compound  symmetry  case  method  remark  result  experiment
rhombohedral In7Te10 (indium telluride)  No. 155  +1.5% biaxial strain in the (0001) plane  r²SCAN  -  lattice constant a 15.50 Å; lattice constant c 19.10 Å; density 5.216 g/cm³; mean distance to the nearest neighbour 2.793 Å; shortest distance from Te to its first shell of neighbours 2.743 Å; longest distance from Te to its first shell of neighbours 2.877 Å  unstrained In7Te10 (R32): a = 14.873, c = 18.91 Å (diffraction)
orthorhombic AuSbTe2  No. 38  -  r²SCAN  -  lattice constant a 4.198 Å; lattice constant b 5.920 Å; lattice constant c 8.711 Å; density 8.806 g/cm³; mean distance to the nearest neighbour 2.849 Å  -
triclinic V2Pd8As (vanadium palladium arsenide)  No. 2  -  r²SCAN  -  lattice constant a 4.130 Å; lattice constant b 5.403 Å; lattice constant c 8.167 Å  -
3R-copper(I) gallium oxide  -  Rh incorporated on the Cu sublattice (Rh_{Cu}), 7.69% Rh  r²SCAN  -  lattice constant a 2.961 Å; lattice constant c 17.24 Å; mean distance from the doped site to its 2 nearest neighbours 2.022 Å; change in volume per atom 0.247 %  -
CN  Pnnm  +1.6% biaxial strain in the (010) plane  r²SCAN  -  lattice constant a 4.000 Å; lattice constant b 5.251 Å; lattice constant c 2.404 Å; density 3.421 g/cm³; mean distance to the nearest neighbour 1.445 Å; shortest distance from N to its first shell of neighbours 1.445 Å  CN (Pnnm): a = 3.935 Å (single crystal, synchrotron single-crystal XRD, on the paper's own axes)
orthorhombic AuAg intermetallic  No. 51  -  GGA-PBEsol  -  lattice constant a 4.761 Å; lattice constant b 2.828 Å; lattice constant c 4.996 Å; density 15.05 g/cm³; mean distance to the nearest neighbour 2.828 Å  -
tetragonal spinel O4V2Zn  -  Cd incorporated on the vanadium sublattice (Cd_{V}), 1 in 8  r²SCAN  not the ground state  lattice constant a 6.019 Å; lattice constant c 8.340 Å; mean distance from the doped site to its 6 nearest neighbours 2.246 Å  -
TiSn3S4Te4  C2  -  r²SCAN  -  lattice constant a 12.98 Å; lattice constant b 7.807 Å; lattice constant c 7.675 Å  -
Sr2Au4SnGe3  P-4m2  -  r²SCAN  -  lattice constant a 4.530 Å; lattice constant c 10.91 Å; density 9.643 g/cm³; mean distance to the nearest neighbour 2.774 Å; mean distance from Au to its 4 nearest neighbours 2.670 Å  -
rhombohedral ordered K0.5Na0.5PbBr3  No. 146  -  r²SCAN  -  lattice constant a 7.791 Å; lattice constant c 20.59 Å; density 4.399 g/cm³; mean distance to the nearest neighbour 3.030 Å; shortest distance from Pb to its first shell of neighbours 3.013 Å; longest distance from Pb to its first shell of neighbours 3.060 Å  -
tetragonal Pb2MnO4 (lead manganese oxide)  No. 114  -  PBE0  -  lattice constant a 12.923 Å; lattice constant c 5.114 Å  a = 12.773, c = 5.142 Å (diffraction)
C6H12S2  P-1  at 1.5 GPa  HSE06+D3  -  lattice constant a 4.349 Å; lattice constant b 8.963 Å; lattice constant c 10.05 Å; density 1.367 g/cm³; mean distance to the nearest neighbour 1.169 Å; shortest distance from S to its first shell of neighbours 1.634 Å  -
orthorhombic Ge2N4Sn  No. 74  +0.5% biaxial strain in the (010) plane  r²SCAN  -  lattice constant a 6.032 Å; lattice constant b 6.030 Å; lattice constant c 8.533 Å; density 6.848 g/cm³; mean distance to the nearest neighbour 1.964 Å; shortest distance from N to its first shell of neighbours 1.891 Å  -
orthorhombic CN3Ti4  No. 65  +1.6% uniaxial strain along [010]  r²SCAN  -  lattice constant a 6.011 Å; lattice constant b 8.667 Å; lattice constant c 3.002 Å; density 5.212 g/cm³; mean distance to the nearest neighbour 2.123 Å; shortest distance from Ti to its first shell of neighbours 2.118 Å  -
orthorhombic TaVPt6 intermetallic  No. 65  +2.4% biaxial strain in the (001) plane  r²SCAN  -  lattice constant a 5.654 Å; lattice constant b 8.166 Å; lattice constant c 5.440 Å; density 18.54 g/cm³; mean distance to the nearest neighbour 2.712 Å; shortest distance from Pt to its first shell of neighbours 2.704 Å  -
trirutile cobalt(II) antimonate  -  -  LDA  -  lattice constant a 4.610 Å; lattice constant c 9.308 Å  a = 4.649, c = 9.276 Å (trirutile)